Calculated properties

[PBEsol] marcasite iron disulfide (FeS2), under 4 GPa pressure: lowest zone-center optical phonon frequency (negative if imaginary) = 212.8 cm⁻¹, mean linear expansion coefficient α at 300 K = 6.316 ×10⁻⁶ K⁻¹, thermodynamic Grüneisen parameter γth at 300 K = 1.409, Cp (300 K) = 59.97 J/(mol K), S_298.15 = 48.72 J/(mol K); vs measured: FeS2 (Pa-3) at ambient pressure: Grüneisen parameter 1.47 (298 K, from measured expansion, compressibility, heat capacity); FeS2 (marcasite, Pnnm) at ambient pressure: heat capacity 62 J/(mol K), standard entropy 53.9 J/(mol K) (298 K); FeS2 (pyrite, Pa-3) at ambient pressure: linear thermal expansion coefficient 9.1 10⁻⁶/K (313 K)
[PBEsol+DMFT] Y2RuNiZn (Imm2), +2% biaxial strain in the (001) plane: electronic specific heat coefficient = 10.450 mJ/(mol K²)
[r²SCAN] BiCd2HfO6 (R3): distance to the convex hull = 70 meV/atom, cohesive energy = 4.69 eV per atom, DOS at EF = 0.15 per eV per atom, unrenormalised electronic heat capacity coefficient = 3.6 mJ/(mol K²), mass density = 8.62 g cm⁻³, DFT+SOC formation energy = -1.856 eV per atom
[r²SCAN] Hf2CrIr (P4/mmm, No. 123): distance to the convex hull = 121 meV/atom, cohesive energy = 6.32 eV per atom, DOS at EF = 0.60 per eV per atom, unrenormalised electronic heat capacity coefficient = 5.68 mJ/(mol K²), mass density = 14.71 g cm⁻³, DFT+SOC formation energy = -0.500 eV per atom
[r²SCAN] AgVS2 (P63/mmc, No. 194): distance to the convex hull = 6 meV/atom, cohesive energy = 4.18 eV per atom, DOS at EF = 0.04 per eV per atom, unrenormalised electronic heat capacity coefficient = 0.32 mJ/(mol K²), mass density = 5.30 g cm⁻³
[r²SCAN] VCuAl2 (P4/mmm, No. 123): distance to the convex hull = 0.0 meV/atom, cohesive energy = 4.25 eV per atom, DOS at EF = 0.33 per eV per atom, unrenormalised electronic heat capacity coefficient = 3.12 mJ/(mol K²), mass density = 5.13 g cm⁻³
[r²SCAN] Co2VSi (Fm-3m, No. 225): constant-volume heat capacity at 50 K = 9.6 J/(mol K), constant-volume heat capacity at 100 K = 41.6 J/(mol K), constant-volume heat capacity at 200 K = 76.8 J/(mol K), constant-volume heat capacity at 298 K = 88.4 J/(mol K), constant-volume heat capacity at 600 K = 96.8 J/(mol K), constant-volume heat capacity at 1000 K = 98.8 J/(mol K)
[r²SCAN] SrCaSn4 (F-43m): distance to the convex hull = 175 meV/atom, cohesive energy = 3.22 eV per atom, DOS at EF = 0.26 per eV per atom, unrenormalised electronic heat capacity coefficient = 3.72 mJ/(mol K²), mass density = 5.65 g cm⁻³, DFT+SOC formation energy = -0.399 eV per atom
[r²SCAN] V3CrRh6 (P21/m, No. 11): distance to the convex hull = 31 meV/atom, cohesive energy = 5.37 eV per atom, DOS at EF = 0.66 per eV per atom, unrenormalised electronic heat capacity coefficient = 15.6 mJ/(mol K²), mass density = 10.12 g cm⁻³
[r²SCAN] V5Ga3 (I-4m2, No. 119): distance to the convex hull = 60 meV/atom, cohesive energy = 4.21 eV per atom, DOS at EF = 0.48 per eV per atom, unrenormalised electronic heat capacity coefficient = 9.12 mJ/(mol K²), mass density = 7.07 g cm⁻³
[r²SCAN] TiVPtZn (F-43m, No. 216): distance to the convex hull = 0.0 meV/atom, cohesive energy = 4.78 eV per atom, DOS at EF = 0.02 per eV per atom, unrenormalised electronic heat capacity coefficient = 0.20 mJ/(mol K²), mass density = 10.17 g cm⁻³, DFT+SOC formation energy = -0.645 eV per atom
[r2SCAN+U] Sc3CrO6 (R-3, No. 148): 50 K vibrational entropy = 3 J/(mol K), 100 K vibrational entropy = 22 J/(mol K), 200 K vibrational entropy = 86 J/(mol K), 298 K vibrational entropy = 151 J/(mol K), 600 K vibrational entropy = 299 J/(mol K), 1000 K vibrational entropy = 420 J/(mol K)
[r²SCAN] Nb5Fe (P4/mmm, No. 123): distance to the convex hull = 44 meV/atom, cohesive energy = 6.10 eV per atom, DOS at EF = 1.05 per eV per atom, unrenormalised electronic heat capacity coefficient = 14.82 mJ/(mol K²), mass density = 8.50 g cm⁻³
[r²SCAN] La2Pt2Cu (C2/m): distance to the convex hull = 64 meV/atom, cohesive energy = 5.58 eV per atom, DOS at EF = 0.53 per eV per atom, unrenormalised electronic heat capacity coefficient = 6.30 mJ/(mol K²), mass density = 10.47 g cm⁻³, DFT+SOC formation energy = -0.928 eV per atom
[r²SCAN] YbAuIn (P-62m, No. 189): 50 K vibrational entropy = 28.8 J/(mol K), 100 K vibrational entropy = 68.1 J/(mol K), 200 K vibrational entropy = 116.1 J/(mol K), 298 K vibrational entropy = 145.2 J/(mol K), 600 K vibrational entropy = 197.1 J/(mol K), 1000 K vibrational entropy = 235.2 J/(mol K)
[r2SCAN+rVV10] NiCoSe4 (C2/m, No. 12): distance to the convex hull = 14 meV/atom, cohesive energy = 3.79 eV per atom, DOS at EF = 0.34 per eV per atom, unrenormalised electronic heat capacity coefficient = 4.86 mJ/(mol K²), mass density = 6.71 g cm⁻³
[r²SCAN] MgIr2Ga2 (P4/mbm, No. 127): distance to the convex hull = 33 meV/atom, cohesive energy = 4.83 eV per atom, DOS at EF = 0.22 per eV per atom, unrenormalised electronic heat capacity coefficient = 2.60 mJ/(mol K²), mass density = 11.92 g cm⁻³, DFT+SOC formation energy = -0.475 eV per atom
[r²SCAN] Y2Ru2Zn3 (C2/m, No. 12): distance to the convex hull = 78 meV/atom, cohesive energy = 3.92 eV per atom, DOS at EF = 0.66 per eV per atom, unrenormalised electronic heat capacity coefficient = 10.92 mJ/(mol K²), mass density = 7.29 g cm⁻³
[r2SCAN+U] SrCr2F6 (C2/m, No. 12): constant-volume heat capacity at 50 K = 50.4 J/(mol K), constant-volume heat capacity at 100 K = 108.9 J/(mol K), constant-volume heat capacity at 200 K = 171.0 J/(mol K), constant-volume heat capacity at 298 K = 196.2 J/(mol K), constant-volume heat capacity at 600 K = 216.9 J/(mol K), constant-volume heat capacity at 1000 K = 221.4 J/(mol K)
[PBEsol+DMFT] Ti2AlO (P63/mmc): electronic specific heat coefficient = 7.208 mJ/(mol K²)
[r2SCAN+rVV10] amorphous Hf46Si36Zr18 oxide (remark: a learned potential made the glass): vibrational entropy S_vib at 300 K = 2.15 k_B per atom, phonon zero-point energy = 80.7 meV/atom
[PBEsol+DMFT] VPd6In (P4/mmm), at 2.5 GPa: electronic specific heat coefficient = 29.800 mJ/(mol K²)
[PBEsol+DMFT] La5Nb2O12 (C2/m, No. 12), uniaxial [100] strain of +2.25%: electronic specific heat coefficient = 6.10 mJ/(mol K²)
[r²SCAN] Ba6PdAu (R-3, No. 148): distance to the convex hull = 5 meV/atom, cohesive energy = 2.86 eV per atom, DOS at EF = 0.74 per eV per atom, unrenormalised electronic heat capacity coefficient = 13.92 mJ/(mol K²), mass density = 4.45 g cm⁻³, DFT+SOC formation energy = -0.386 eV per atom
[r²SCAN] Sc3Rh5Si2 (P4/mbm): distance to the convex hull = 3 meV/atom, cohesive energy = 5.93 eV per atom, DOS at EF = 0.26 per eV per atom, unrenormalised electronic heat capacity coefficient = 6.0 mJ/(mol K²), mass density = 7.52 g cm⁻³
[r²SCAN] LaMg4Cu (P-62m): distance to the convex hull = 11 meV/atom, cohesive energy = 2.57 eV per atom, DOS at EF = 0.64 per eV per atom, unrenormalised electronic heat capacity coefficient = 9.00 mJ/(mol K²), mass density = 3.57 g cm⁻³
[r²SCAN] MoMn2GaN (P4/mmm): distance to the convex hull = 19 meV/atom, cohesive energy = 4.32 eV per atom, DOS at EF = 0.31 per eV per atom, unrenormalised electronic heat capacity coefficient = 3.60 mJ/(mol K²), mass density = 7.59 g cm⁻³
[PBEsol+DMFT] PdPtNi2Ge2 (P4mm, No. 99): electronic specific heat coefficient = 2.634 mJ/(mol K²)
[r²SCAN] Zr5Pt (Cmmm, No. 65): distance to the convex hull = 86 meV/atom, cohesive energy = 6.02 eV per atom, DOS at EF = 0.86 per eV per atom, unrenormalised electronic heat capacity coefficient = 12.12 mJ/(mol K²), mass density = 8.46 g cm⁻³, DFT+SOC formation energy = -0.333 eV per atom
[r²SCAN] AlB2-type magnesium diboride (MgB2): volume V at T = 300 K = 9.70 A^3/atom, density ρ at T = 300 K = 2.62 g cm⁻³, static bulk modulus = 149 GPa, incompressibility at 0 K = 143 GPa, incompressibility at 300 K = 142 GPa, isobaric heat capacity at 300 K = 49.8 J/(mol K); vs measured: volume 9.68 Å³/atom (diffraction), density 2.57 g/cm³, bulk modulus 151 GPa (X-ray powder diffraction in diamond anvil cell), heat capacity 48 J/(mol K) (300 K)
[r²SCAN] CaMg2Pd2Ge2 (R-3m, No. 166): distance to the convex hull = 75 meV/atom, cohesive energy = 3.66 eV per atom, DOS at EF = 0.78 per eV per atom, unrenormalised electronic heat capacity coefficient = 12.88 mJ/(mol K²), mass density = 5.47 g cm⁻³
[r²SCAN] Ir4ZnB3 (Pmmm, No. 47): distance to the convex hull = 3 meV/atom, cohesive energy = 6.37 eV per atom, DOS at EF = 0.27 per eV per atom, unrenormalised electronic heat capacity coefficient = 5.12 mJ/(mol K²), mass density = 15.66 g cm⁻³, DFT+SOC formation energy = -0.276 eV per atom